Formula	Symmetry	System	observed	Theory	Remark	Result
AgSn$_2$Te$_3$	Immm	-	-	LDA	without LO-TO splitting	highest-frequency Γ mode without LO–TO splitting 124 cm⁻¹
β-In0.25Ga1.75O3/β-Ga2O3 on β-Ga2O3(010)	-	-	-	a dielectric-dependent hybrid+SOC	this method failed a lab check: barrier for holes	E$_v$(β-In$_{0.25}$Ga$_{1.75}$O$_3$) - E$_v$(β-Ga$_2$O$_3$) -0.0427 eV
BaZnSb$_2$	P4/nmm	-	-	r2SCAN+rVV10	-	ΔH$_f$ -0.75 eV/atom
Mn$_2$GaPo	I4/mmm	double counting: fixed, kelvin: 600	-	r2SCAN+DMFT at 600 K with a fixed double counting	-	magnetic-ion share of the DMFT DOS at the gap edge where that share is smaller (0 if gapless or if a wide band sets the gap) 0.00 %
YGaTeO$_6$	P$\bar{3}$1c	-	-	HSE	-	calculated smallest valence-to-conduction band separation at the same k-point 5.38 eV; calculated band gap in the presence of spin-orbit coupling 5.33 eV
Hf$_2$SiAs$_3$	P$\bar{4}$m2	-	-	r²SCAN	-	mean atomic volume 18.1 A^3/atom
hexagonal tungsten carbide	P$\bar{6}$m2	-	formation enthalpy -38.1 kJ/mol (hexagonal, 298 K, error above 10%)	r2SCANh	-	ΔH$_f$ -0.18 eV/atom
Hf3Nb3Sn2	R32	-	-	r²SCAN	-	distance between the nearest hafnium and niobium atoms 2.72 Å; distance between the nearest hafnium and tin atoms 3.01 Å
sodium yttrium oxide (NaYO$_2$)	C2/c	at 300 kelvin	-	r²SCAN	-	median free path ℓ of the phonons that carry heat 34 nm; median v$_g$ of heat-carrying phonons 3.6 km/s; median phonon lifetime (heat-carrying modes) 9.2 ps
PbO	Imm2	-	PbO (P4/nmm): volume 19.64 Å³/atom (diffraction)	MACE-MPA-0 (machine-learned potential)	-	mean atomic volume 22.5 A^3/atom
Sr$_2$IrAuN	P4/mmm	-	-	r²SCAN	-	ε′(633 nm) -2.0; imaginary part of the dielectric constant at a wavelength of 633 nm 14
Na$_2$CuAuTe$_2$	P$\bar{6}$m2	-	-	HSE	-	calculated smallest valence-to-conduction band separation at the same k-point 0.16 eV; calculated band gap in the presence of spin-orbit coupling 0.00 eV